- tetragonal KMgP in P4/nmm: an optimally tuned hybrid (PBE-based) computed E$_{g}$,dir − E$_{g}$,fund (OT hybrid functional) 0.04 eV, tuned SR EXX fraction 28.4 %, spread of the Wannier function used for tuning 2.95 Å²
- LaFeSnH in P4/nmm: DFT-r2SCAN cell volume per atom 19.1 Å³/atom
- hexagonal osmium (Os) in P6$_{3}$/mmc, under an applied pressure of 6 GPa: DFT-PBE C13 245.7 GPa, C33 876.1 GPa, C44 264.6 GPa, Poisson's ratio ν$_{H}$ in the Hill approximation 0.242, longitudinal wave velocity of the polycrystalline aggregate 5.970 km/s, polycrystalline transverse sound velocity 3.483 km/s; vs measured: Os (A3 (hcp), P63/mmc) at ambient pressure: Poisson's ratio 0.253; Os (P63/mmc) at ambient pressure: C13 217.8 GPa (single crystal, 300 K), C33 819.9 GPa (single crystal, 300 K), C44 270 GPa (single crystal), longitudinal speed of sound 5750 m/s (polycrystal, 293 K); Os (hcp, P63/mmc) at ambient pressure: transverse speed of sound 3340 m/s
- monoclinic barium tellurite (BaTeO$_{3}$) in C2/c: DFT-r2SCAN net spin moment 0.00 μB/atom
- rhombohedral calcium cyanamide (CaCN$_{2}$) in R$\bar{3}$m: DD-r2SCANH computed band gap 6.11 eV
- tetragonal TiSnS$_{4}$ in I$\bar{4}$: GLLB-SC m$_{e}$* 0.65 m0
- orthorhombic Cs$_{2}$HfS$_{3}$ in Cmcm: r2SCANh computed minimum direct band gap 3.01 eV, computed energy gap including spin-orbit interaction 3.01 eV, density 4.45 g cm⁻³, formation energy with respect to competing phases -82 meV per atom
- tetragonal SrMgSi$_{3}$ in I4mm, wavelength: 300, thickness: 10: PBEsol, from the optical spectrum plasma frequency of the conduction electrons 6.21 eV
- UPdAs in P-3m1: DFT-r2SCAN cell volume per atom 20.9 Å³/atom
- Na2Te in Fm-3m: DFT-PBEsol computed min. direct gap 2.007 eV
- Hf2TaNbC4 in P4/mmm: DFT-r2SCAN frequency of the lowest Γ-point optical mode (negative values denote imaginary frequencies) 117.3 1/cm
- tetragonal CoAl$_{4}$ in I4/m: DFT-PBEsol bulk resistivity at room temperature 15.0 μΩ-cm